Simulation summary

rhombohedral BaMo6Se8 (R-3) by DFT-r2SCAN → V/N 23 Å³/atom
monoclinic BaAg2SiSTe3 (Cm) by DFT-PBEsol → V/N 29 Å³/atom
cubic HfCu4Sn (F-43m) by DFT-r2SCAN → V/N 15 Å³/atom
CaSO4·2H2O (C2/c) by r2SCAN+rVV10 → V/N 10 Å³/atom; vs measured: volume = 10.22 Å³/atom (150 K, diffraction)
Cu2ZnSiS4 (Pmn21), +1.5% uniaxial strain along [010] by DFT-PBEsol → V/N 18 Å³/atom; vs measured: unstrained Cu2ZnSiS4 (Pmn21): volume = 18.26 Å³/atom (296 K, diffraction)
trigonal NaScS2 (P3m1) by MACE-MPA-0 (machine-learned potential) → V/N 21 Å³/atom
triclinic ZnBeAlSi2N5 (P1) by DFT-r2SCAN → V/N 10 Å³/atom
hexagonal LaCu2In3 (P6/mmm) by DFT-r2SCAN → V/N 21 Å³/atom